Computed values

In experiments on BiNbO4 (Pnna), the highest zone-centre phonon is 894 cm⁻¹ (powder, Raman scattering at room temperature). Calculations on BiNbO4 in Cmc21 with a learned potential, harmonic, on a structure that the potential relaxed and DFT didn't yield a lowest zone-center optical phonon frequency (MLIP, imaginary shown as negative) of -153 1/cm, a MLIP highest zone-center phonon frequency without the non-analytical correction of 889 1/cm, a lowest phonon frequency at cell-doubling wavevectors from a machine-learning potential (negative if imaginary) of -130 1/cm, a largest imaginary phonon frequency from a machine-learning potential (given as negative, 0 if none) of -153 1/cm and a highest phonon frequency from a machine-learned interatomic potential of 976 1/cm.

Calculations on tetragonal Zn2MgS3 in #119 (temperature: 300) with Boltzmann equation in r2SCAN+rVV10 yield an average κ_lat (r2SCAN+vdW, 300 K) of 16.8 W m⁻¹ K⁻¹, a lowest principal lattice thermal conductivity at room temperature from the phonon Boltzmann equation with r2SCAN force constants of 12.90 W m⁻¹ K⁻¹, a max-to-min anisotropy ratio of the phonon thermal conductivity at room temperature from r²SCAN BTE calculations of 1.46, a mean fractional phonon linewidth at room temperature from r²SCAN Boltzmann transport calculations of 1.17 % and a fraction of the phonon thermal conductivity carried by interband tunneling at room temperature (r2SCAN BTE) of 0.91 %.

With HSE06+SOC, we obtain for electron carriers in orthorhombic IrAsS in #29 a (PF/τ)_max (300 K) of 3.1 ×10¹⁰ W/(m K² s), a (PF/τ)_max (600 K) of 7.9 ×10¹⁰ W/(m K² s) and a (PF/τ)_max (900 K) of 20 ×10¹⁰ W/(m K² s).

Calculations on LuBiO4 in Cmmm with r2SCAN meta-GGA yield a bulk modulus B of 158 GPa.

With r2SCAN+U, we obtain for trigonal VSrBaF6 in #163 a ΔE_hull of 101 meV atom⁻¹ and a calculated density of 3.92 g/cm³.

Calculations on Ni2PdF6 in P-31m with r2SCAN+U yield a mean atomic volume of 11.9 A^3/atom.

Calculations on orthorhombic ZnCuLa2 in #25 with PET-OMat-S (machine-learned potential) yield a bulk modulus B of 34 GPa.

Calculations on cubic Au7Cr in #225 with r2SCAN meta-GGA yield a mean atomic volume of 17.3 A^3/atom.